Experimental results

## TiH2 (I4/mmm, 6 atoms per cell, diffraction)
Lab-measured results
cell volume V: 43.5 Å³

## ErAl5Pt3 (Pnma, 36 atoms per cell, 293 K, diffraction)
Lab-measured results
cell volume V: 602.7 Å³

## C10H14CoN8O2 (C2/m, Z = 2, 293 K, diffraction)
Lab-measured results
cell volume V: 747.2 Å³

## BaMnBiF (tetragonal ZrCuSiAs-type, P4/nmm, Z = 2, 173 K, single crystal X-ray diffraction)
Lab-measured results
cell volume V: 201.7 Å³

## GaCuS2 (I-42d, Z = 4)
Lab-measured results
cell volume V: 300.7 Å³

## H8PdC6Br2N4Cl4 (C2/c, 100 atoms per cell, 295 K, diffraction)
Lab-measured results
cell volume V: 1563 Å³

## MgFe2O4 (spinel, Fd-3m, 56 atoms per cell, inversion 0.90)
Lab-measured results
cell volume V: 584.3 Å³

## BaCu2SnSe4 (Ama2, Z = 4, 298 K, diffraction)
Lab-measured results
cell volume V: 844 Å³

## KRu4O8 (I4/m, Z = 2, diffraction)
Lab-measured results
cell volume V: 305.5 Å³

## AgGaO2 (R-3m, hexagonal axes, 12 atoms per cell, powder XRD)
Lab-measured results
cell volume V: 143.7 Å³

## ScAgSn (P-62m, Z = 3, 293 K, diffraction)
Lab-measured results
cell volume V: 188.5 Å³

## ThN (B1 (NaCl), Fm-3m, Z = 4)
Lab-measured results
cell volume V: 137 Å³

## UGe3 (Pm-3m, 4 atoms per cell, diffraction)
Lab-measured results
cell volume V: 74.42 Å³

## BeTa2 (C16, I4/mcm, 12 atoms per cell)
Lab-measured results
cell volume V: 176.6 Å³

## NaMn6Al3H42S2O38 (R-3, hexagonal axes, Z = 3, diffraction)
Lab-measured results
cell volume V: 2592 Å³

## Li5FeO4 (Pbca, 80 atoms per cell, diffraction)
Lab-measured results
cell volume V: 777.8 Å³

## LuB2Os3 (P6/mmm, Z = 1, polycrystal, powder XRD)
Lab-measured results
cell volume V: 79.29 Å³

## H7C6SN (Pc, Z = 2, 203 K, diffraction)
Lab-measured results
cell volume V: 313.2 Å³

## Ca3N2 (β, cubic, Ia-3, Z = 16)
Lab-measured results
cell volume V: 1489 Å³

## H6C5N2 (P212121, Z = 4, 150 K, diffraction)
Lab-measured results
cell volume V: 477.3 Å³

## Mg2Ba (C14, P63/mmc, 12 atoms per cell)
Lab-measured results
cell volume V: 409 Å³

## GdNiH3SO7 (Pnma, 52 atoms per cell, 223 K, diffraction)
Lab-measured results
cell volume V: 533.1 Å³

## Ta3CoAl2C (eta (filled Ti2Ni type), Fd-3m, 112 atoms per cell)
Lab-measured results
cell volume V: 1545 Å³

## DyHg (Pm-3m, Z = 1, diffraction)
Lab-measured results
cell volume V: 49.67 Å³